Calculated properties

At the r2SCAN+rVV10 level, KLaGeS4 in P21 (remark: without LO-TO splitting) shows a highest phonon wavenumber at q = 0 (without LO–TO splitting) of 420 cm⁻¹. At the r2SCAN+rVV10 level, SrGe2P2 in R-3m (remark: without LO-TO splitting) shows a highest phonon wavenumber at q = 0 (without LO–TO splitting) of 315 cm⁻¹. At the HSE06 hybrid DFT level, Y2Au2In in Cmmm (remark: without LO-TO splitting) shows a highest phonon wavenumber at q = 0 (without LO–TO splitting) of 150 cm⁻¹. According to r2SCAN+U, Li2CoW2O8 in P-1 (remark: without LO-TO splitting) has a highest phonon wavenumber at q = 0 (without LO–TO splitting) of 909 cm⁻¹. Experiment gives it a highest zone-centre phonon of 910 cm⁻¹ (powder, infrared absorption). At the MACE-MPA-0 (machine-learned potential) level, TiV2Cr in Fm-3m (remark: without LO-TO splitting) shows a highest phonon wavenumber at q = 0 (without LO–TO splitting) of 235 cm⁻¹. According to SevenNet-l3i5+D3(BJ) (machine-learned potential), barium magnesium copper antimonide (Ba3Mg2Cu2Sb4) in P-3m1 (remark: without LO-TO splitting) has a highest phonon wavenumber at q = 0 (without LO–TO splitting) of 220 cm⁻¹. At the MACE-MPA-0 (machine-learned potential) level, In4GaP3As2 in R3m (uniaxial [11-20] strain of -1.5%) (remark: without LO-TO splitting) shows a highest phonon wavenumber at q = 0 (without LO–TO splitting) of 328 cm⁻¹. At the PET-OMat-S (machine-learned potential) level, In3Al4P4As3 in R3m (remark: without LO-TO splitting) shows a highest phonon wavenumber at q = 0 (without LO–TO splitting) of 425 cm⁻¹.